Measured properties

compound & method & volume of the unit cell \\
\hline
Sr (fcc, Fm-3m, 4 atoms per cell) & experiment & 224.2 Å³, or 56.05 Å³ per atom \\
IrMo3 (A15, Pm-3n, 8 atoms per cell) & experiment & 122 Å³, or 15.24 Å³ per atom \\
C16H8Cl2N6NiO4 (P-1, Z = 1, 298 K, diffraction) & experiment & 394.5 Å³, or 10.66 Å³ per atom \\
Cr (Im-3m, 2 atoms per cell, synthetic) & experiment & 23.99 Å³, or 11.99 Å³ per atom \\
ZrO2 (tetragonal, P42/nmc, Z = 2, powder, XRD Le Bail refinement) & experiment & 67.25 Å³, or 11.21 Å³ per atom \\
Ta4AlC3 (P63/mmc, Z = 2, 293 K, diffraction) & experiment & 202.3 Å³, or 12.64 Å³ per atom \\
Cs2KLuCl6 (elpasolite (cubic K2NaAlF6 type), Fm-3m, Z = 4, powder X-ray diffraction) & experiment & 1341 Å³, or 33.52 Å³ per atom \\
SrO (rock salt, Fm-3m, 8 atoms per cell) & experiment & 136.6 Å³, or 17.07 Å³ per atom \\